Simulation summary

Q: What does r2SCAN+U give for MnBaAsF [P4/nmm]?
A: The largest local moment is 4.29 μB, the magnetisation μ_0M is 0.00 T and the energetic preference for ferromagnetism over the lowest-lying alternative ordering is -265.7 meV per magnetic atom.
Experimentally, it has an ordered moment of 3.65 μB (tetragonal ZrCuSiAs-type, for Mn, 4 K, neutron powder diffraction).

Q: What does PET-OMat-S (machine-learned potential) give for ruthenium cobalt titanium silicide (RuCoTi₂Si₈) [P2/m]?
A: The wavenumber of the lowest-lying optical phonon at the Brillouin zone centre (negative if imaginary) is -109.2 cm-1.

Q: What does r²SCAN give for zinc chromium oxide (ZnCrO₄) [Cmcm] (temperature: 300)?
A: The r2SCAN BTE 4ph share of heat-carrying phonon scattering at T = 300 K is 8 % and the phonon MFP at 50% of cumulative κ_L at 300 K from the Boltzmann transport equation with r2SCAN is 18.9 nm.

Q: What does r2SCAN, from the Fermi surface give for potassium titanium bismuth telluride (KTi₃Bi₃Te) [Fmmm]?
A: The average plasma frequency is 2.42 eV.

Q: What does r2SCAN+U give for cesium nickel fluoride (Cs₃NiF₅) [P4/mmm]?
A: The magnetic moment is 0.0 μB per atom.

Task: estimate the GGA-PBE result for the Li-Gd-Tl compound LiGdTl [P6₃/mmc].
Answer: ρ 8.26 g/cm3, ΔE vs. competing phases 0 meV atom⁻¹, E_coh 2.73 eV atom⁻¹ and DOS(E_F) 1.02 per eV per atom

Task: estimate the an optimally tuned hybrid (PBE-based) result for RuSi4P4 [P1].
Answer: SR exact-exchange weight from optimal tuning 8.5 % and Wannier function spread (tuning orbital) 2.02 Å²

Task: estimate the GGA-PBEsol result for ordered Zr₀.₂₅Ti₀.₇₅H [Cmmm].
Answer: cell volume per atom 10 Å^3/atom

Task: estimate the LAK result for lanthanum scandium aluminum oxide (La₂ScAlO₆) [R3̄] (remark: doubtful: the cell and its end members may not have kept one structure).
Answer: mixing energy relative to LaAlO₃ and LaScO₃ in the R3̄c structure 9.852 meV atom⁻¹

Q: What does GGA-PBE give for the Y-Ir compound YIr₃ [R3̄m]?
A: The theoretical E_gap is 0.0 eV.
In experiments on YIr3 (R-3m), the band gap is 0 eV (a metal, no gap).

Q: What does r²SCAN give for lithium vanadium oxide (LiVO₂) [C2/m]?
A: The ρ is 4.25 g/cm3, the ΔE vs. competing phases is 32 meV atom⁻¹ and the E_coh is 5.53 eV atom⁻¹.
In experiments on LiVO2 (R-3m), the density is 4.4 g/cm³.

Task: estimate the r2SCAN+rVV10 result for the Ni-Au-Sn compound Ni₃Au₃Sn₂ [Amm2].
Answer: N(E) within ~0.2 eV of E_F 0.562 states/eV per atom